Calculated properties

r2SCAN+rVV10 run on AsI3 (space group R-3) finished: volume = 37.7 Å³/atom; vs expt.: volume 40.19 Å³/atom (diffraction)
GW (G0W0 from HSE06) run on tetragonal Cd2Hg2Se5Zn (space group I-4m2, tetragonal) finished: theoretical band gap = 1.06 eV
r2SCAN meta-GGA run on monoclinic BaGe2HfO7 (space group C2, monoclinic) (remark: signs depend on the cell's orientation) finished: Pockels coefficient (r22) = 0.10 pm/V, Pockels coefficient (r63) = 0.02 pm/V
r2SCAN meta-GGA run on cubic GaTi2Zn (space group Fm-3m, cubic) finished: permittivity at 633 nm (ε1) = -1.9, permittivity at 633 nm (ε2) = 22
r2SCAN+rVV10 run on monoclinic I5K2Na3 (space group C2/m, monoclinic) finished: formation energy = -1.53 eV/atom
r2SCAN+rVV10 run on P21/c lanthanum disilicate (001)/I-42d cadmium germanium arsenide (110) finished: shortest distance across = 1.87 Å
r2SCAN+rVV10 run on monoclinic zinc tin antimonide (space group P2/m, monoclinic) finished: net magnetic moment = 0.00 μB/atom
r2SCAN meta-GGA run on orthorhombic B4PtV3 (space group Pmmm, orthorhombic) finished: volume = 9.4 Å³/atom
r2SCAN+D3(BJ) run on tetragonal CaO8TiV2 (space group I-4m2, tetragonal) finished: formation energy = -2.83 eV/atom
r2SCAN+U run on monoclinic HgO8PuV2 (space group C2/m, monoclinic) finished: field gradient Vzz (V) = 1.83 ×10²¹ V/m², field gradient's asymmetry (V) = 0.06, quadrupole coupling size (V) = 2.30 MHz, highest NQR line (V) = 0.492 MHz
r2SCAN meta-GGA run on Cu2Au4ZnIn (space group R-3m) finished: density = 14.2 g/cm³
r2SCAN+rVV10 run on trigonal Eu2I6Sr (space group P-31m, trigonal) finished: sizes of spin moments (with spin-orbit coupling, Eu) = 6.91 μB, net spin moment (with spin-orbit coupling) = 13.96 μB per formula unit
r2SCAN meta-GGA run on orthorhombic AsGePZn (space group I212121, orthorhombic), (011) facet, terminated by a half-occupied layer of As over Zn, from the bulk band edges finished: surface ionization energy = 4.71 eV
r2SCAN meta-GGA run on tetragonal Ba2O4Po (space group I4/mmm, tetragonal) finished: energy above hull = 4 meV/atom, cohesive energy = 4.71 eV/atom, density = 6.92 g/cm³, formation energy with spin-orbit coupling = -2.103 eV/atom
r2SCAN+U run on tetragonal CeCu2F8Tl (space group I422, tetragonal) finished: magnetisation = 0.064 T
HSE06 hybrid DFT run on tetragonal P2S6Th (space group P42/m, tetragonal) finished: theoretical band gap = 3.50 eV
r2SCAN+rVV10 run on triclinic C16H10Cl4O6Zn (space group P-1, triclinic) finished: elastic constant (C24) = -2.9 GPa, elastic constant (C25) = -2.0 GPa, elastic constant (C26) = -2.6 GPa, elastic constant (C34) = -2.7 GPa, elastic constant (C35) = 0.8 GPa, elastic constant (C36) = 1.2 GPa
HSE06 hybrid DFT run on monoclinic As4Ca3Si2 (space group C2/c, monoclinic) finished: theoretical band gap = 1.43 eV
r2SCAN meta-GGA run on fluorite-type PtSn2 (space group Fm-3m) finished: volume = 22.8 Å³/atom; vs expt.: volume 22.19 Å³/atom (diffraction)
PBEsol+SOC run on Na2HgBr4 (space group Cmmm) finished: theoretical smallest direct gap = 1.768 eV
r2SCAN+rVV10 run on Y6PtTe3S2 (space group C2/m) finished: states at Fermi level with spin-orbit coupling = 0.33 per eV per atom
r2SCAN meta-GGA run on monoclinic C3Cr2V2 (space group C2/m, monoclinic) finished: mean spins with what they induce (Cr) = 1.49 μB
r2SCAN+rVV10 run on monoclinic Mo2SeTe3 (space group P2/m, monoclinic), nanosheet, 1 layer finished: cleavage energy = 0.37 J/m2
HSE06 hybrid DFT run on spinel CdS4Y2 (space group Fd-3m, cubic), (100) facet, terminated by a half-occupied layer of Cd over Y2S4, from the bulk band edges finished: surface ionization energy = 6.17 eV